| Crystal | Space group | System | Method | Remark | Result | lab value |
|---|---|---|---|---|---|---|
| Ti$_{2}$LaKO$_{6}$ | #123 | (001) in-plane biaxial strain of +2.4% | DFT-PBEsol | - | mean in-plane normal stress in the tension-positive convention 7.551 GPa | - |
| cubic Laves phase Ir$_{2}$Sr | - | - | DFT-r2SCAN | - | electronic density of states near the Fermi level (within about 0.2 eV) 0.954 states/eV per atom; isotropically averaged Drude plasma energy 3.443 eV; direction-averaged resistivity scaling figure of merit (ρ$_{0λ}$) 13.29 10⁻¹⁶ Ω m² | - |
| CrK$_{2}$CsO$_{4}$ | #121 | - | r2SCAN+U | - | crystal density 3.44 g cm⁻³ | - |
| Li3Lu2Cl9 | P1 | - | r2SCAN+rVV10 | - | formation energy from the elements -2.40 eV/atom | - |
| AlNaC | #129 | - | DFT-r2SCAN | - | formation energy from the elements 0.06 eV/atom | - |
| RuThNaH$_{6}$ | #216 | - | DFT-PBEsol | - | formation energy from the elements -0.43 eV/atom | - |
| USnTe | P4/nmm | - | DFT-PBEsol | - | net magnetic moment μ 0.00 μ_B/atom | - |
| Cr$_{3}$AlFe$_{4}$O$_{12}$ | #155 | - | r2SCAN+U | - | crystal density 5.08 g cm⁻³; energy relative to competing phases 10 meV per atom | - |
| InNi$_{3}$ | #221 | double counting: fixed, kelvin: 600 | PBEsol+DMFT at 600 K with a fixed double counting | - | magnetic-ion character at the poorer band edge in DMFT, set to 0 if gapless or if a wide band determines the gap 0.0 % | - |
| low-temperature Li$_{3}$AsO$_{4}$ | - | - | DFT-HSE06 | - | computed direct gap E$_{g}$^dir 6.67 eV; crystal density 3.18 g cm⁻³; energy relative to competing phases -143 meV per atom | density 3.07 g/cm³ (orthorhombic, 288 K) |
| Ga$_{3}$Cu$_{4}$Ta$_{6}$ | #19 | - | DFT-r2SCAN | - | formation energy from the elements -0.21 eV/atom | - |
| Na2MgSe2 | Ibam | +1.2% uniaxial strain along [001] | PET-OMat-S (machine-learned potential) | - | E(ε) − E(0) 0.280 meV per atom; uniaxial normal stress (compression negative) 0.287 GPa | - |
| rock-salt YSe | Fm-3m | -2% biaxial strain in the (001) plane | DFT-PBEsol | - | cell volume per atom 22.2 Å³ per atom | unstrained YSe (Fm-3m): volume 23.76 Å³/atom (diffraction) |
| CuBiSeO | #129 | under an applied pressure of 2.5 GPa | DFT-r2SCAN | - | cell volume per atom 16.9 Å³ per atom | - |
| MgO | Fm-3m | - | PET-MAD-S 1.6 (machine-learned potential) | - | cell volume per atom 9.3 Å³ per atom | volume 9.35 Å³/atom (300 K, diffraction) |
| orthorhombic FeLuO$_{3}$ | #62 | gap: HSE06, wavelength: 589, thickness: 500 | r2SCAN+U with independent particles and HSE06's gap, where absorption reaches 1 per μm | - | E(α = 1 μm⁻¹) 3.72 eV | - |
| Li$_{3}$NaI$_{4}$ | #29 | - | DFT-r2SCAN | - | maximum longitudinal piezoelectric stress coefficient 0.32 C m⁻²; highest longitudinal piezoelectric charge constant 38.6 pC/N; g$_{33}$,max 622.2 mV m/N; maximum shear-mode piezoelectric charge coefficient 46.8 pC/N; hydrostatic piezoelectric charge coefficient 6.8 pC/N; maximum electromechanical coupling coefficient k_t² 11.4 % | - |
| 2H-Si | - | - | GW (G0W0@LDA) | - | computed min. direct gap 1.598 eV | Si (phase not stated): smallest direct gap 3.4 eV (4 K) |
| NbZr$_{2}$TaN$_{4}$ | #187 | - | DFT-PBEsol | - | wavenumber of the lowest-lying optical phonon at the Brillouin zone centre (negative if imaginary) 97.23 cm^-1; phonon-limited in-plane resistivity ρ$_{ab}$ at 300 K 31.86 micro-ohm cm; phonon-limited resistivity along the c axis at 300 K 16.83 micro-ohm cm; total EPC strength λ 0.430; mean free path of electrons at 300 K 6.011 nm | - |
| PtCoFe | #44 | - | DFT-r2SCAN | - | crystal density 13.22 g cm⁻³; energy relative to competing phases 65 meV per atom; E$_{coh}$ 5.23 eV/atom; DOS at the Fermi level 0.45 per eV per atom | - |
| W$_{2}$Si$_{3}$ | #139 | - | PET-OMAD-S (machine-learned potential) | - | formation energy from the elements -0.23 eV/atom | - |
| BaPd2Sb2 | I4/mmm | - | r2SCAN+rVV10 | - | formation energy from the elements -0.86 eV/atom | - |
| full-Heusler SnNi$_{2}$Yb | - | - | DFT-r2SCAN | - | crystal density 10.42 g cm⁻³; energy relative to competing phases 117 meV per atom; E$_{coh}$ 3.98 eV/atom; DOS at the Fermi level 1.80 per eV per atom | - |
| elpasolite CoKCs$_{2}$F$_{6}$ | - | - | DFT-r2SCAN | - | net magnetic moment μ 0.00 μ_B/atom | - |
| Hg$_{8}$Sb$_{3}$O$_{4}$F$_{15}$ | #2 | - | r2SCAN with independent particles and HSE06's gap | - | independent-particle electronic dielectric constant 3.55; Abbe number 12.4; variation of the optical absorption onset with polarisation 0.31 eV; photovoltaic efficiency limit for an absorber thickness of 500 nm 2.1 %; absorption coefficient at 589 nm 0.00 per μm | - |
| Mg2Ti3N5 | I41/a | - | DFT-r2SCAN | - | formation energy from the elements -1.63 eV/atom | - |
| Ti2VC3 | I4/mmm | - | DFT-PBEsol | without LO-TO splitting | maximum zone-center phonon frequency (no LO-TO splitting) 701 cm^-1 | - |
| rock-salt NaCl | Fm-3m | -1.5% biaxial strain in the (001) plane | SevenNet-0+D3(BJ) (machine-learned potential) | - | wavenumber of the lowest-lying optical phonon at the Brillouin zone centre (negative if imaginary) 156.9 cm^-1 | - |
| Al$_{4}$OsNi$_{3}$ | #229 | - | WC | doubtful: it includes the strain energy of another functional's geometry | enthalpy of mixing ΔH$_{mix}$ from the Pm-3m end members OsAl and NiAl -12.51 meV per atom | - |
| InMnCaO$_{4}$ | #5 | - | DFT-r2SCAN | - | crystal density 5.51 g cm⁻³; energy relative to competing phases 30 meV per atom; E$_{coh}$ 5.07 eV/atom | - |
| U2RuN2 | I4/mmm | - | DFT-r2SCAN | - | crystal density 13.68 g cm⁻³; E$_{coh}$ 6.58 eV/atom; DOS at the Fermi level 0.559 per eV per atom | - |
| As$_{5}$Te$_{7}$I | #8 | - | r2SCAN+D3 | - | formation energy from the elements 0.00 eV/atom | - |